Calculated properties

Within GGA-PBEsol, LiRuGe [P4/nmm] is found to have a formation energy of -0.21 eV per atom.
Pd4PtInSi [P4/mmm] was studied in r²SCAN, where its formation energy equals -0.59 eV per atom.
Mn6FeGaSi2 [I4/m] was studied in r²SCAN, where its formation energy equals -0.21 eV per atom.
Within HSE06+D3, Sr6Pb2TeBr14 [Cm] is found to have a formation energy of -2.02 eV per atom.
ordered Sc0.5In0.25Al0.25N [R3m] was studied in TPSS, where its formation energy equals -1.21 eV per atom.
Within r²SCAN, TaV3H4 [C2/m] is found to have a formation energy of -0.22 eV per atom.
O3-NaRhO2 was studied in r2SCAN+rVV10, where its formation energy equals -1.39 eV per atom.
Within SevenNet-l3i5 (machine-learned potential), Mo2CSi [P-6m2] is found to have a formation energy of -0.19 eV per atom.
W4Fe3Co2Si3 [Amm2] was studied in r²SCAN, where its formation energy equals -0.21 eV per atom.
Within DFT-LDA, lithium hexafluoroarsenate (LiAsF6) [R-3] is found to have a formation energy of -2.71 eV per atom.
When Hf2Rh (Fd-3m) is measured, the formation enthalpy is -201 kJ/mol. Hf2Rh [I4/mcm] was studied in r²SCAN, where its formation energy equals -0.59 eV per atom.
Within r²SCAN, ScW3B4 [Pmm2] is found to have a formation energy of -0.51 eV per atom.
Within r2SCAN+rVV10, Ba2OTe [P4/nmm] is found to have a formation energy of -2.52 eV per atom.
Within GGA-PBEsol, Li2CuAs [P63/mmc] is found to have a formation energy of -0.52 eV per atom.
MgGa2Se4 [I-4] was studied in HSE, where its formation energy equals -0.93 eV per atom.
Within r²SCAN, NaMoF4 [P21/c] is found to have a formation energy of -2.75 eV per atom.
NaSbAsF7 [P1] was studied in r²SCAN, where its formation energy equals -2.50 eV per atom.
In experiments on CuCl2 (C2/m), the formation enthalpy is -220.1 kJ/mol (298 K). Within PBE+D3(BJ), copper(II) chloride (CuCl2) [P-3m1] is found to have a formation energy of -0.50 eV per atom.
delafossite CuRhO2 [R-3m] was studied in r²SCAN, where its formation energy equals -0.80 eV per atom.
Within r2SCAN+rVV10, KBaAs [P63/mmc] is found to have a formation energy of -0.85 eV per atom.
Within GGA-PBEsol, BeHfSi [P63/mmc] is found to have a formation energy of -0.70 eV per atom.
GaAl5Sb2As4 [Pmm2] was studied in LAK (remark: doubtful: it includes the strain energy of another functional's geometry), where its formation energy equals -0.43 eV per atom.
6H-Ba3SrTa2O9 was studied in PBE0, where its formation energy equals -3.12 eV per atom.
PbLu2Se4 [Cmcm] was studied in HSE06+D3, where its formation energy equals -1.66 eV per atom.
K2LiCoF6 [Fm-3m] was studied in r2SCAN+U, where its formation energy equals -2.81 eV per atom.
Within GGA-PBE, NaBi3O4(IO3)2 [P1] is found to have a formation energy of -0.89 eV per atom.
Within GGA-PBEsol, Cu3AlSn [P-6m2] is found to have a formation energy of -0.10 eV per atom.
Within r²SCAN, CaLaCuO4 [I4mm] is found to have a formation energy of -2.50 eV per atom.
Within r²SCAN, Ba3Al4Si [P63mc] is found to have a formation energy of -0.36 eV per atom.
Within r2SCANh, NaLa2SbO6 [R-3] is found to have a formation energy of -2.81 eV per atom.
beryllium tetrafluoroborate (Be(BF4)2) [C2] was studied in r²SCAN, where its formation energy equals -3.10 eV per atom.
Ni3InGa2 [P6/mmm] was studied in r²SCAN, where its formation energy equals -0.34 eV per atom.